First-principles data

crystal; symmetry; method; bulk modulus B [GPa]; measured
monoclinic Ba5P5I3; No. 12; r²SCAN+rVV10; 31; -
monoclinic InAsTe3; No. 11; r²SCAN+rVV10; 32; -
Ba2AgZn3; Cm; r²SCAN; 32; -
monoclinic Ge2SeS; No. 11; r²SCAN+rVV10; 30; -
orthorhombic LuGe2; No. 63; PBEsol; 84; -
B2 FeCo; Pm-3m; r²SCAN; 200; bulk modulus = 188 GPa (300 K)
orthorhombic Ba2Sr6MnTi7O24; No. 35; r²SCAN+U; 163; -
FeOCl; Pmmn; LDA; 61; bulk modulus = 45 GPa (FeOCl type, 6 K, XRD equation of state)
TiSTe; R-3m; HSE06+D3(BJ); 43; -
tetragonal InGeGaTe3; No. 107; PBEsol; 42; -
trigonal K2Ba6Pt3; No. 164; r²SCAN+rVV10; 11; -
orthorhombic tetraindium triselenide; No. 58; r²SCAN+rVV10; 34; -